r²SCAN gives hexagonal Hf₂RhAl₃ in P6₃/mmc, #194 a mean interband ε2 from 800 to 2500 nm of 32.
HSE predicts that trigonal Cr₃NbZr₂N₆ in P3m1, #156 (keeping the Cr₃NbTi₂N₆ lattice) has a largest spin moment on one atom of 2.640 μB.
In experiments on NaOsO3 (Pnma), the bulk modulus is 152 GPa (orthorhombic perovskite, synchrotron XRD compression to 41 GPa). BLYP gives NaOsO3 in Pnma a bulk modulus of 145 GPa.
r²SCAN predicts that hexagonal HfRh₆As₄ in P-6m2, #187 has a colour CIELAB (L*) of 75, a colour CIELAB (a*) of 1, a colour CIELAB (b*) of 2 and a colour CIELAB (C*) of 2.
r²SCAN with HSE06 band edges predicts that Mg on La's site in LaTa3O9 in C2/m (remark: further charges may be stable) has a transition level above valence band (+1/-1) of 0.77 eV and a transition level below conduction band (+1/-1) of 3.03 eV.
r²SCAN+rVV10 gives tetragonal Cs₂PdBrCl₅ in I4mm, #107 an electron density of states mass of 1.0 m_e, an effective density of conduction states at 300 K of 2.5e+19 per cm³, a distance to the next conduction band of 0.62 eV, a hole mass of 2.0 m_e, a hole density of states mass of 4.3 m_e and an effective density of valence states at 300 K of 2.2e+20 per cm³.
r²SCAN predicts that orthorhombic BaZnO₂ (barium zincate) in Pna2₁, #33 has an energy above hull of 79 meV/atom, a cohesive energy of 4.48 eV/atom and a density of 5.71 g/cm³.
r²SCAN+rVV10 gives PaHSe2 in R3m a bulk over shear modulus of 1.80, a longitudinal sound speed of 3.13 km/s, a transverse sound speed of 1.77 km/s, a mean sound speed of 1.97 km/s, a Debye temperature of 210 K and a minimum lattice thermal conductivity of 0.48 W/(m K).